First-principles data

Calculations on CePuAs$_{2}$ (space group P4/mmm, No. 123) with r2SCAN+rVV10 yield an intensity reflection coefficient at 450 nm of 34 %, an intensity reflection coefficient at 550 nm of 36 %, an intensity reflection coefficient at 633 nm of 37 % and an intensity reflection coefficient at 650 nm of 37 %.

Calculations on FrTl$_{4}$Cl$_{5}$ (space group Immm, No. 71) with r2SCAN+rVV10 yield a V$_{zz}$(Fr) of 18.6 ×10²¹ V/m² and a Fr quadrupolar asymmetry parameter η$_{Q}$ of 0.83.

Calculations on the V$_\text{Se}^{0}$ defect in a sheet of WMoS$_{3}$Se (supercell size: 36 atoms) with r2SCAN+SOC (remark: doubtful) yield an electron affinity of 4.78 eV.

Calculations on Ti$_{3}$Au$_{5}$ (space group P4/mmm, No. 123) with PBEsol+DMFT yield a maximum long-time d-shell magnetic moment in the paramagnetic phase of 0.422 Bohr magnetons, a largest unscreened (instantaneous) d-shell local moment of 1.700 Bohr magnetons and a quasiparticle mass renormalization of 1.408.

With r2SCAN+rVV10, we obtain for In1 P1 S2 Se2 (space group C2, No. 5) a shortest P–S distance of 2.05 angstrom, a shortest P–Se distance of 2.21 angstrom and a shortest In–S distance of 2.52 angstrom.

With r2SCAN shifted to the HSE06 gap + spin-orbit coupling, we obtain for K3Bi5Cu2S10 (space group Pnnm) a n$_{∞}$ of 3.07, an electronic contribution to the dielectric constant of 9.43, an index of refraction n for 589 nm light of 3.84, a static electronic birefringence of 0.215, an optical birefringence at 589 nm of 0.431 and a photon energy hν at the 1 per micron onset of direct absorption of 1.22 eV.

With HSE06, we obtain for copper cadmium tin sulfide (space group Pmm2, No. 25) a theoretical minimum direct band gap of 0.490 eV. Experiment gives Cu2CdSnS4 (tetragonal, I-42m) a band gap of 1.4 eV.

With PBEsol, we obtain for ZnGa$_{2}$Al$_{3}$ (space group P-3m1, No. 164) a mass density of 4.87 g/cm^3, an energy above the lowest-energy combination of other phases of 23 meV/atom and a D(E$_{F}$) of 0.38 per eV per atom.

With r2SCAN, we obtain for Ni$_{16}$Ge$_{15}$Sb (space group Pm, No. 6) a mass density of 8.23 g/cm^3, an energy above the lowest-energy combination of other phases of 18 meV/atom, an E$_{coh}$ per atom of 4.47 eV per atom and a D(E$_{F}$) of 0.34 per eV per atom.

Calculations on RbCuCdO$_{2}$ (space group P2/c, No. 13) with r2SCAN yield an energy above hull (E$_{hull}$) of 48 meV/atom, an E$_{coh}$ per atom of 3.37 eV per atom and a mass density of 5.30 g/cm^3.

Calculations on Mg$_{3}$Pd$_{3}$Ga (space group R-3m, No. 166) with r2SCAN yield an interband part of Im ε(ω) at a photon energy of 0.5 eV of 64, an interband part of Im ε(ω) at a photon energy of 0.75 eV of 57, an interband part of Im ε(ω) at a photon energy of 1 eV of 46, an interband part of Im ε(ω) at a photon energy of 1.25 eV of 25, an interband part of Im ε(ω) at a photon energy of 1.5 eV of 15 and an interband part of Im ε(ω) at a photon energy of 2 eV of 6.6.

With r2SCAN+U, we obtain for Sr$_{2}$CuO$_{2}$(CO$_{3}$) (space group I-42m, No. 121) an average volume per atom of 12.8 Å³/atom.

With r2SCAN with HSE06 band edges, we obtain for the H$_\text{i}$ defect in rocksaline MgMoN$_{2}$ (Δμ at the growth limit of lowest defect ΔH$_{f}$) (remark: further charges may be stable) a formation energy with the Fermi level at midgap of 3.26 eV.

Calculations on YRhO$_{3}$ (space group Cmcm, No. 63) with r2SCAN yield an energy above hull (E$_{hull}$) of 30 meV/atom, an E$_{coh}$ per atom of 6.03 eV per atom and a mass density of 7.14 g/cm^3.

Calculations on Br6 Pu1 Sn1 (space group C2/m, No. 12) with r2SCAN+rVV10 yield a hole effective mass along [101] of 1.5 m_0, a m*$_{h}$,b of 6.0 m_0 and a hole effective mass along [10−1] of 6.9 m_0.

With HSE06, we obtain for pyrite-type silica an average volume per atom of 7.2 Å³/atom. Measurements on SiO2 (P3221) find a volume of 12.57 Å³/atom (diffraction).

With r2SCAN+U and HSE06, we obtain for LiFe(SeO3)2 (space group I-42d) a static ε$_{r}$ of 8.7.

Calculations on neptunium-237 Mössbauer spectra of Fr$_{2}$NpO$_{3}$ (space group Cmc2$_{1}$, No. 36) with r2SCAN yield a δ$_{IS}$ (Np, rel. to NpAl$_{2}$) of -19 mm/s.

With HSE06 + spin-orbit coupling, we obtain for holes in Cu$_{3}$VTeS$_{3}$ (space group R3m, No. 160) a thermopower S with 1e+18 carriers/cm³ at 600 K of 532 μV/K, a thermopower S with 1e+19 carriers/cm³ at 600 K of 337 μV/K, a thermopower S with 1e+20 carriers/cm³ at 600 K of 171 μV/K and a thermopower S with 1e+21 carriers/cm³ at 600 K of 87 μV/K.

Calculations on mullite-type NdMn$_{2}$O$_{5}$ with r2SCAN+U yield a highest phonon frequency ω$_{max}$ of 704 1/cm, a maximum longitudinal phonon frequency at the Gamma point of 691 1/cm, an average phonon frequency ⟨ω⟩ of 380 1/cm, a Debye temperature θ$_{D}$ from the average phonon frequency of 730 K, a largest frequency gap in the phonon band structure of 0 1/cm and an E$_{ZPE}$ of 70.7 meV/atom.

Calculations on the In$_\text{Zn}$ defect in ZnP$_{2}$S$_{6}$ (space group C2/c, No. 15) (Δμ at the growth limit of lowest defect ΔH$_{f}$) with r2SCAN with HSE06 band edges (remark: further charges may be stable) yield a formation energy with the Fermi level at midgap of 0.81 eV.

Calculations on Ca2Pt2Ga (space group Immm) with BEEF-vdW yield a formation energy from the elements of -0.93 eV per atom.

With r2SCAN, we obtain for KCr$_{5}$S$_{8}$ (space group C2/m, No. 12) an occupation n_3p per K atom of 6.0, a barycentre of the filled part of the K 3p band referenced to the valence band edge E$_{v}$ of -14.07 eV, an occupation n_3d per Cr atom of 4.7, a barycentre of the filled part of the Cr 3d band referenced to the valence band edge E$_{v}$ of -2.41 eV, an occupation n_3p per S atom of 4.7 and a barycentre of the filled part of the S 3p band referenced to the valence band edge E$_{v}$ of -3.18 eV.

Calculations on BaAu (space group Pnma, No. 62) with r2SCAN yield a hyperbolic bandwidth of 0.00 eV and an average interband ε₂ between 800 and 2500 nm of 28.

Calculations on Nd3 O6 Pb1 (space group R-3, No. 148) (temperature: 300, mass of: Pb, mass: 88.9) with Boltzmann equation in r2SCAN, with Pb's mass set to 88.9 yield a relative coherence contribution to the lattice thermal conductivity at 300 K (BTE, r2SCAN, one element's mass changed) of 8.44 %, a Γ$_{4ph}$/Γ$_{total}$ of heat-carrying phonons at 300 K (r2SCAN, BTE, mass of one element changed) of 5.3 %, a mean free path Λ$_{50}$ at which the normalized cumulative κ$_{lat}$ reaches 0.5 (r²SCAN BTE, one element's mass modified, T = 300 K) of 76.6 nm, a κ$_{ph}$,a (300 K, r2SCAN BTE, modified mass for one atomic species) of 4.72 W m⁻¹ K⁻¹, a b-direction κ$_{ph}$ at 300 K from the Peierls–Boltzmann equation at the r²SCAN level, with one element assigned a different atomic mass of 4.72 W m⁻¹ K⁻¹ and a κ$_{L}$ along c at 300 K (r2SCAN BTE, mass of one atomic species changed) of 4.95 W m⁻¹ K⁻¹.

Calculations on C26H32N2NiO2S4 (space group P-1) with r2SCAN+rVV10 yield a second-order elastic constant C$_{44}$ of 8.7 GPa, a second-order elastic constant C$_{55}$ of 6.2 GPa, a second-order elastic constant C$_{66}$ of 8.0 GPa, a second-order elastic constant C$_{14}$ of 5.7 GPa, a second-order elastic constant C$_{15}$ of -1.6 GPa and a second-order elastic constant C$_{16}$ of -4.7 GPa.

Calculations on C$_{18}$H$_{16}$CoN$_{14}$O$_{2}$ (space group P-1, No. 2) with r2SCAN+rVV10 yield a formation energy from the elements of -0.03 eV per atom.

Calculations on VAlGe (space group P4/nmm) with r2SCAN yield a second-order elastic constant C$_{11}$ of 173 GPa, a second-order elastic constant C$_{12}$ of 122 GPa, a second-order elastic constant C$_{13}$ of 72.3 GPa, a second-order elastic constant C$_{33}$ of 320 GPa, a second-order elastic constant C$_{44}$ of 68.8 GPa and a second-order elastic constant C$_{66}$ of 90.2 GPa.

With r2SCAN+rVV10 and r2SCAN, we obtain for YBiSe$_{3}$ (space group P2$_{1}$/m, No. 11) a wavenumber of the most intense infrared band of 111 1/cm, an IR intensity of the most intense mode of 387 km/mol, a total infrared intensity of 1876 km/mol and a maximum polar-mode LO frequency ω$_{LO}$ of 237 1/cm.

Calculations on HfF4·3H2O (space group P21/c) with r2SCAN+rVV10 yield a second-order elastic constant C$_{11}$ of 106 GPa, a second-order elastic constant C$_{12}$ of 21.3 GPa, a second-order elastic constant C$_{13}$ of 23.3 GPa, a second-order elastic constant C$_{22}$ of 49.6 GPa, a second-order elastic constant C$_{23}$ of 30.8 GPa and a second-order elastic constant C$_{33}$ of 60.4 GPa.

With r2SCAN+U, we obtain for NiTi2O5 (space group Cmcm) a shortest Ti–O distance of 1.81 angstrom and a shortest Ni–O distance of 1.97 angstrom.

Calculations on C$_{2}$H$_{4}$N$_{6}$O$_{2}$ (space group C2/c, No. 15) with r2SCAN+rVV10 yield an effective mass of holes at 8° to the bc-plane normal of 1.6 m_0, a hole effective mass at 8° from the c axis of 2.9 m_0 and a m*$_{h}$,b of 4.3 m_0.